Computed values

| Compound | Symmetry | System | Method | Remark | Static dielectric constant | observed |
|---|---|---|---|---|---|---|
| K2NaAlF6 | Fm-3m | - | GGA-PBEsol | - | 7.4 | - |
| Zr2ScO5Br | P21/m | - | HSE06+D3 | - | 14.2 | - |
| Ge3SiO8 | Cmmm | +3% biaxial strain in the (001) plane, other dimensions held | GGA-PBEsol | - | 17.8 | - |
| BiOBr | P4/nmm | constrained to the BiOCl lattice | PBE+D3(BJ) | - | 30.2 | - |
| B1 MgSe | - | uniaxial [110] strain of +0.75% | GGA-PBE | - | 20.2 | - |
| α-Al2O3 | - | - | GGA-PBE | - | 10.8 | static permittivity 10 (substrate, at 10 GHz) |
| ordered Li2Te0.25S0.75 | Pm-3m | - | GGA-PBEsol | - | 8.1 | - |
| TaTlB2O6 | Pmn21 | - | r²SCAN | - | 17.1 | - |
| Hf2Sc3NaCs2S10 | Cm | - | r²SCAN+rVV10 | - | 14.4 | - |
| VZnLiO4 | Cmcm | - | r²SCAN | - | 12.5 | VZnLiO4 (R-3): static permittivity 7.6 (microwave dielectric measurement) |
| R-Nb2O5 | - | - | r²SCAN | - | 21.7 | Nb2O5 (amorphous): static permittivity 40 |
| ThV2O9Se | Pbcm | - | r²SCAN | - | 16.8 | - |
| Bi2Ge3O9 | P63/m | - | r²SCAN | - | 10.8 | static permittivity 9.7 (polycrystal, microwave dielectric measurement) |
| marcasite-type FeP2 | Pnnm | - | r²SCAN | - | 30.4 | - |
| ZnSiN2 | R3m | - | PBE+D3(BJ) | doubtful | 10.8 | - |
| tetragonal SrSnO3 | I4/mcm | - | GGA-PBE | - | 21.7 | SrSnO3 (Pnma): static permittivity 12 (ceramic) |
| HgSrO2 | P63/mmc | - | HSE | - | 6.8 | - |
| Mg2Si | Fm-3m | - | r²SCAN+rVV10 | - | 19.5 | static permittivity 20 (300 K, quoted from Madelung's handbook) |
| ZnI2O6 | P21 | - | r²SCAN | - | 8.3 | - |
| Ca2Pb7F18 | P42/mnm | - | GGA-PBEsol | - | 21.6 | - |
| stishovite (SiO2) | P42/mnm | at 6 GPa | GGA-PBE | - | 10.8 | SiO2 (amorphous, fused silica) at ambient pressure: static permittivity 3.75 (293 K) |
| InScO3 | R3c | - | GGA-PBEsol | - | 16.5 | - |
| CdCsN3O6 | R3 | - | GGA-PBEsol | - | 6.8 | - |
| ScHgCsTe3 | Cmcm | - | r²SCAN | - | 25.6 | - |